DFT results

With r2SCAN, we obtain for Sc3Rh5B2 [P4/mbm] an electron phonon coupling lambda of 0.23, a three lowest branches share of lambda of 13 %, a superconducting temperature of 0.00 K, a superconducting temperature anisotropic of 0.00 K, a Sommerfeld coefficient with phonon enhancement of 11 mJ/(K² mol of formula units) and a states of both spins at Fermi level of 0.37 per eV per atom. With r2SCAN, we obtain for LiGa [Fd-3m] an electron phonon coupling lambda of 0.22, a three lowest branches share of lambda of 42 %, a superconducting temperature of 0.00 K, a superconducting temperature anisotropic of 0.00 K, a Sommerfeld coefficient with phonon enhancement of 0.66 mJ/(K² mol of formula units) and a states of both spins at Fermi level of 0.11 per eV per atom. Calculations on orthorhombic TaW [Imma, #74] with r2SCAN yield an electron phonon coupling lambda of 0.34, a three lowest branches share of lambda of 34 %, a superconducting temperature of 0.00 K, a superconducting temperature anisotropic of 0.00 K, a Sommerfeld coefficient with phonon enhancement of 4.1 mJ/(K² mol of formula units) and a states of both spins at Fermi level of 0.65 per eV per atom. Calculations on tetragonal Mg₂IrAg₂ [I4/mmm, #139] with r2SCAN yield an electron phonon coupling lambda of 0.21, a three lowest branches share of lambda of 41 %, a superconducting temperature of 0.00 K, a superconducting temperature anisotropic of 0.00 K, a Sommerfeld coefficient with phonon enhancement of 3.9 mJ/(K² mol of formula units) and a states of both spins at Fermi level of 0.28 per eV per atom. With PBEsol, we obtain for tetragonal MnPd₂Au [P4/mmm, #123] an electron phonon coupling lambda (carriers by spin, minority) of 0.10 and a transport electron phonon coupling (carriers by spin, minority) of 0.10. Calculations on orthorhombic Pd₂B [Pnnm, #58] with r2SCAN yield an electron phonon coupling lambda of 0.33, a three lowest branches share of lambda of 51 %, a superconducting temperature of 0.00 K, a superconducting temperature anisotropic of 0.00 K, a Sommerfeld coefficient with phonon enhancement of 2.5 mJ/(K² mol of formula units) and a states of both spins at Fermi level of 0.27 per eV per atom. Calculations on Zr₂CS MAX phase [P6₃/mmc, #194] with r2SCAN yield an electron phonon coupling lambda of 0.16, a three lowest branches share of lambda of 15 %, a superconducting temperature of 0.00 K, a superconducting temperature anisotropic of 0.00 K, a Sommerfeld coefficient with phonon enhancement of 1.8 mJ/(K² mol of formula units) and a states of both spins at Fermi level of 0.17 per eV per atom. Calculations on trigonal Sr₂Ni₃CuSi₂ [P3m1, #156] with r2SCAN yield an electron phonon coupling lambda of 0.27, a three lowest branches share of lambda of 12 %, a superconducting temperature of 0.00 K, a superconducting temperature anisotropic of 0.14 K, a Sommerfeld coefficient with phonon enhancement of 10 mJ/(K² mol of formula units) and a states of both spins at Fermi level of 0.43 per eV per atom. With PBEsol + spin-orbit coupling, we obtain for tetragonal Hf₃Se₂ [I4/mmm, #139] an electron phonon coupling lambda of 0.29, a three lowest branches share of lambda of 54 %, a superconducting temperature of 0.00 K, a superconducting temperature anisotropic of 0.00 K, a Sommerfeld coefficient with phonon enhancement of 5.0 mJ/(K² mol of formula units) and a states of both spins at Fermi level of 0.33 per eV per atom. Calculations on cubic Nd₃Ga [Pm3̄m, #221] with r2SCAN yield an electron phonon coupling lambda of 1.97, a three lowest branches share of lambda of 43 %, a superconducting temperature without 4f moments of 12 K, a superconducting temperature anisotropic without 4f moments of 12 K, a superconducting temperature by McMillan's formula without 4f moments of 10 K and a superconducting temperature by Allen and Dynes formula without 4f moments of 12 K. Calculations on Ni3In2Se2 [R-3m] with r2SCAN yield an electron phonon coupling lambda of 0.32, a three lowest branches share of lambda of 24 %, a superconducting temperature of 0.00 K, a superconducting temperature anisotropic of 0.00 K, a Sommerfeld coefficient with phonon enhancement of 12 mJ/(K² mol of formula units) and a states of both spins at Fermi level of 0.54 per eV per atom. With r2SCAN, we obtain for SrCaGa2Si2 [P63/mmc] an electron phonon coupling lambda of 1.08, a three lowest branches share of lambda of 49 %, a superconducting temperature of 7.9 K, a superconducting temperature anisotropic of 8.9 K, a superconducting temperature by McMillan's formula of 8.1 K and a superconducting temperature by Allen and Dynes formula of 8.7 K. With r2SCAN, we obtain for Pd2HfIn [Fm-3m] an electron phonon coupling lambda of 0.85, a three lowest branches share of lambda of 67 %, a superconducting temperature of 3.2 K, a superconducting temperature anisotropic of 3.4 K, a superconducting temperature by McMillan's formula of 3.4 K and a superconducting temperature by Allen and Dynes formula of 3.6 K. When it is measured, the electron–phonon coupling constant is 0.58 (polycrystal, by McMillan's formula, inverted McMillan formula from Tc and the Debye temperature) and the superconducting temperature is 2.4 K (Heusler, polycrystal, bulk transition; broad onset already at about 3.1 K, resistivity). With r2SCAN, we obtain for CaIr2Si2 [I4/mmm] an electron phonon coupling lambda of 0.21, a three lowest branches share of lambda of 27 %, a superconducting temperature of 0.00 K, a superconducting temperature anisotropic of 0.00 K, a Sommerfeld coefficient with phonon enhancement of 3.6 mJ/(K² mol of formula units) and a states of both spins at Fermi level of 0.25 per eV per atom. Calculations on ZrTaC2 [R-3m] with r2SCAN yield an electron phonon coupling lambda of 0.58, a three lowest branches share of lambda of 43 %, a superconducting temperature of 4.2 K, a superconducting temperature anisotropic of 4.4 K, a superconducting temperature by McMillan's formula of 5.1 K and a superconducting temperature by Allen and Dynes formula of 5.2 K. Calculations on La2Rh4GaGe3 [P-4m2] with r2SCAN yield an electron phonon coupling lambda of 0.85, a three lowest branches share of lambda of 46 %, a superconducting temperature of 4.3 K, a superconducting temperature anisotropic of 4.5 K, a superconducting temperature by McMillan's formula of 4.7 K and a superconducting temperature by Allen and Dynes formula of 4.9 K. Calculations on hexagonal TiNiIr [P6₃/mmc, #194] with PBEsol + spin-orbit coupling yield an electron phonon coupling lambda of 0.33, a three lowest branches share of lambda of 21 %, a superconducting temperature of 0.00 K, a superconducting temperature anisotropic of 0.00 K, a Sommerfeld coefficient with phonon enhancement of 5.9 mJ/(K² mol of formula units) and a states of both spins at Fermi level of 0.63 per eV per atom. With r2SCAN, we obtain for α-MgPd₃ [I4/mmm, #139] an electron phonon coupling lambda of 0.36, a three lowest branches share of lambda of 37 %, a superconducting temperature of 0.00 K, a superconducting temperature anisotropic of 0.14 K, a Sommerfeld coefficient with phonon enhancement of 14 mJ/(K² mol of formula units) and a states of both spins at Fermi level of 1.09 per eV per atom. With PBEsol + spin-orbit coupling, we obtain for orthorhombic BaPt₂Ga₄ [Immm, #71] an electron phonon coupling lambda of 0.36, a three lowest branches share of lambda of 30 %, a superconducting temperature of 0.00 K, a superconducting temperature anisotropic of 0.00 K, a Sommerfeld coefficient with phonon enhancement of 7.7 mJ/(K² mol of formula units) and a states of both spins at Fermi level of 0.35 per eV per atom. With r2SCAN, we obtain for tetragonal TaMoC [P4/nmm, #129] an electron phonon coupling lambda of 1.17, a three lowest branches share of lambda of 49 %, a superconducting temperature of 16 K, a superconducting temperature anisotropic of 18 K, a superconducting temperature by McMillan's formula of 17 K and a superconducting temperature by Allen and Dynes formula of 18 K. With r2SCAN, we obtain for hexagonal CaZnSn [P6₃mc, #186] an electron phonon coupling lambda of 0.09, a three lowest branches share of lambda of 27 %, a superconducting temperature of 0.00 K, a superconducting temperature anisotropic of 0.00 K, a Sommerfeld coefficient with phonon enhancement of 0.65 mJ/(K² mol of formula units) and a states of both spins at Fermi level of 0.08 per eV per atom. With r2SCAN, we obtain for cubic MgPt₃ [Pm3̄m, #221] an electron phonon coupling lambda of 0.51, a three lowest branches share of lambda of 36 %, a superconducting temperature of 1.1 K, a superconducting temperature anisotropic of 1.3 K, a superconducting temperature by McMillan's formula of 1.2 K and a superconducting temperature by Allen and Dynes formula of 1.2 K. With r2SCAN, we obtain for cubic HfSb [P2₁3, #198] an electron phonon coupling lambda of 0.31, a three lowest branches share of lambda of 21 %, a superconducting temperature of 0.00 K, a superconducting temperature anisotropic of 0.00 K, a Sommerfeld coefficient with phonon enhancement of 2.4 mJ/(K² mol of formula units) and a states of both spins at Fermi level of 0.40 per eV per atom. Calculations on orthorhombic BaIn₂ [Imma, #74] with r2SCAN yield an electron phonon coupling lambda of 0.18, a three lowest branches share of lambda of 19 %, a superconducting temperature of 0.00 K, a superconducting temperature anisotropic of 0.00 K, a Sommerfeld coefficient with phonon enhancement of 1.7 mJ/(K² mol of formula units) and a states of both spins at Fermi level of 0.20 per eV per atom.